First-principles data

We ran HSE06@PBE on cubic Ca3AsCl3 (Pm-3m, #221) and found that its calculated band gap is 2.83 eV.
We ran r²SCAN on a (100) film of TaW (about 8 Å thick, with Nb for the outermost Ta) and found that its calculated band gap is 0.00 eV.
We ran HSE06@PBE on tetragonal cesium aluminum fluoride (CsAlF4) (I-4m2, #119) and found that its calculated band gap is 9.05 eV.
When cubic cesium potassium bromide (Cs3KBr4) (Pm-3m, #221) is calculated with LAK, the calculated band gap is 4.65 eV.
When tetragonal Na4AsI (P4/mmm, #123) is calculated with r²SCAN+rVV10, the calculated band gap is 0.88 eV.
When SiGeP2O (P21) is calculated with r²SCAN, the calculated band gap is 1.50 eV.
When cubic BAs (+1.5% biaxial strain in the (001) plane) is calculated with HSE, the calculated band gap is 1.57 eV. Measurements on unstrained BAs (cubic (zinc blende), F-43m) find a band gap of 1.82 eV (single crystal, 300 K, UV-visible absorption).
We ran HSE on α-B2O3 (P3121, #152) and found that its calculated band gap is 8.39 eV. Experiment gives it a band gap of 9.0 eV (α, hexagonal).
When monoclinic Cd4SSeTe2 (Pm, #6) is calculated with PBE+D3 (remark: doubtful: the gap is so narrow that the bands may be crossed or inverted), the calculated band gap is 0.10 eV.
When orthorhombic chromium oxide (CrO3) (Ama2, #40) is calculated with GGA-PBE, the calculated band gap is 1.98 eV. Experiment gives it an optical gap of 2.0 eV (crystalline).
When AgReO4 (I41/a) is calculated with G0W0 with spin-orbit coupling, the calculated band gap is 3.74 eV.
We ran PBE+D3 on β-cristobalite SiO2 (I-42d, #122) (at 2 GPa) and found that its calculated band gap is 6.23 eV. In experiments on SiO2 (quartz, P3121) at ambient pressure, the band gap is 9.0 eV (approximate).